## Be2RaSi2O7 [No. 31]
DFT-HSE06 results
calculated smallest valence-to-conduction band separation at the same k-point: 7.53 eV
calculated E_g (with SOC): 7.27 eV
calculated SOC-corrected minimum direct gap: 7.50 eV

## Cs2Gd2SeS3 [P3m1]
DFT-HSE06 results
calculated smallest valence-to-conduction band separation at the same k-point: 2.74 eV

## Ni2MnS3 [P63/mmc]
DFT-r2SCAN results
calculated smallest valence-to-conduction band separation at the same k-point: 1.15 eV

## NbDySrBaO6 [No. 2]
DFT-HSE06 results
remark: 4f levels left out
calculated smallest valence-to-conduction band separation at the same k-point: 4.74 eV

## C14H17FN2O2S [No. 4]
r2SCAN+rVV10 results
calculated smallest valence-to-conduction band separation at the same k-point: 3.48 eV

## cubic Tl2O3
B3LYP results
calculated smallest valence-to-conduction band separation at the same k-point: 0.42 eV
expt.: band gap 1.4 eV (degenerate n-type)

## AgPdI3O9 [No. 2]
revPBE results
remark: it relaxed far from the starting structure
calculated smallest valence-to-conduction band separation at the same k-point: 1.51 eV

## Mo2TiMnMg2Sr2Ba4O18 [No. 71]
r2SCAN+U results
calculated smallest valence-to-conduction band separation at the same k-point: 1.55 eV

## CuSO4 [No. 11]
r2SCAN+U+rVV10 results
calculated smallest valence-to-conduction band separation at the same k-point: 2.26 eV

## Ca(BF4)2 [C2/c]
DFT-r2SCAN results
calculated smallest valence-to-conduction band separation at the same k-point: 9.42 eV

## Th2La2O7 [No. 115]
DFT-HSE06 results
calculated smallest valence-to-conduction band separation at the same k-point: 4.25 eV
calculated E_g (with SOC): 4.16 eV
calculated SOC-corrected minimum direct gap: 4.20 eV

## Sc2CuSbO6 [No. 146]
DFT-HSE06 results
calculated smallest valence-to-conduction band separation at the same k-point: 2.70 eV
calculated E_g (with SOC): 2.53 eV
calculated SOC-corrected minimum direct gap: 2.60 eV

## LiH3Se2O6 [No. 7]
DFT-HSE06 results
calculated smallest valence-to-conduction band separation at the same k-point: 5.95 eV
calculated E_g (with SOC): 5.85 eV
expt.: optical gap 4.9 eV (single crystal, 293 K, optical absorption edge), optical gap 4.9 eV (single crystal, 298 K, approximate value, optical absorption edge)

## PbB2O3F2 [No. 157]
DFT-r2SCAN results
calculated smallest valence-to-conduction band separation at the same k-point: 6.03 eV
calculated E_g (with SOC): 5.21 eV

## Ag6SeSCl2 [No. 1]
DFT-HSE06 results
calculated smallest valence-to-conduction band separation at the same k-point: 2.12 eV
calculated E_g (with SOC): 1.55 eV

## GdKSeS [No. 160]
r2SCAN+rVV10 results
calculated smallest valence-to-conduction band separation at the same k-point: 2.41 eV

## AlGaNi2S5 [No. 160]
r2SCAN+rVV10 results
calculated smallest valence-to-conduction band separation at the same k-point: 1.51 eV

## PuZnAcO6 [No. 149]
DFT-r2SCAN results
calculated smallest valence-to-conduction band separation at the same k-point: 1.79 eV
calculated E_g (with SOC): 1.30 eV

## Cu2Bi2O2SeS [No. 99]
DFT-HSE06 results
calculated smallest valence-to-conduction band separation at the same k-point: 1.37 eV
calculated E_g (with SOC): 0.82 eV
calculated SOC-corrected minimum direct gap: 0.91 eV
expt.: BiCuOS0.5Se0.5 (alloy, P4/nmm): band gap 0.89 eV (infrared diffuse reflectance)

## Ba(NH3)2Br2 [R-3m]
DFT-HSE06 results
calculated smallest valence-to-conduction band separation at the same k-point: 5.60 eV
calculated E_g (with SOC): 5.54 eV

## AlAuS2 [No. 166]
GW (G0W0 from r2SCAN) results
calculated smallest valence-to-conduction band separation at the same k-point: 3.38 eV
renormalisation factor Z at the valence-band maximum: 0.78
QP renormalization factor Z_CBM: 0.82
calculated E_g (with SOC): 2.77 eV
calculated SOC-corrected minimum direct gap: 3.16 eV

## orthorhombic ZnSiN2 [No. 33], on the r2SCAN structure
B3LYP results
calculated smallest valence-to-conduction band separation at the same k-point: 5.64 eV

## AuSbF6 [P-1]
DFT-HSE06 results
calculated smallest valence-to-conduction band separation at the same k-point: 3.05 eV

## RbCrP2Se7 [C2]
r2SCAN+rVV10 results
calculated smallest valence-to-conduction band separation at the same k-point: 1.69 eV

## BaAlCl5 [C2/c]
DFT-HSE06 results
calculated smallest valence-to-conduction band separation at the same k-point: 6.06 eV
calculated E_g (with SOC): 6.04 eV

## ULa2Se5 [No. 62]
DFT-HSE06 results
calculated smallest valence-to-conduction band separation at the same k-point: 1.52 eV

## CuCaF4 [No. 36]
DFT-r2SCAN results
calculated smallest valence-to-conduction band separation at the same k-point: 1.46 eV

## VInK2F6 [No. 2]
r2SCAN+U results
calculated smallest valence-to-conduction band separation at the same k-point: 1.78 eV

## HfCuBiS4 [No. 74]
DFT-r2SCAN results
calculated smallest valence-to-conduction band separation at the same k-point: 0.80 eV
calculated E_g (with SOC): 0.59 eV

## MnCmGeO5 [No. 2]
DFT-HSE06 results
calculated smallest valence-to-conduction band separation at the same k-point: 3.04 eV
calculated E_g (with SOC): 2.83 eV

## rhombohedral Bi2Te3 [No. 166], on the r2SCAN+rVV10 structure
GLLB-SC results
calculated smallest valence-to-conduction band separation at the same k-point: 0.95 eV
expt.: smallest direct gap 0.18 eV

## CoBaN3 [No. 12]
DFT-r2SCAN results
calculated smallest valence-to-conduction band separation at the same k-point: 0.53 eV